As measured, H2AuC3SNCl3 (C2/c, 88 atoms per cell, 100 K, diffraction) is found to have a unit cell volume of 1590 Å³. As measured, Sc2SiB2Ir5 (P4/mbm, 20 atoms per cell, diffraction) is found to have a unit cell volume of 261 Å³. As measured, Na4Al3Ge3BrO12 (P-43n, 46 atoms per cell, diffraction) is found to have a unit cell volume of 752 Å³. As measured, H14C4Br2N2O (C2/c, Z = 4, 295 K, diffraction) is found to have a unit cell volume of 897 Å³. BPO4 (low-quartz, P3121, Z = 3, prepared under high pressure) was studied experimentally, and its unit cell volume equals 172 Å³. DyC3O5N9H2 (Fmm2, 80 atoms per cell, 296 K, diffraction) was studied experimentally, and its unit cell volume equals 1070 Å³. BaSm2CuO5 (P4/mbm, 18 atoms per cell, 295 K, synchrotron powder diffraction) was studied experimentally, and its unit cell volume equals 255 Å³. K2SrNi(NO2)6 (Fm-3, 88 atoms per cell) was studied experimentally, and its unit cell volume equals 1150 Å³.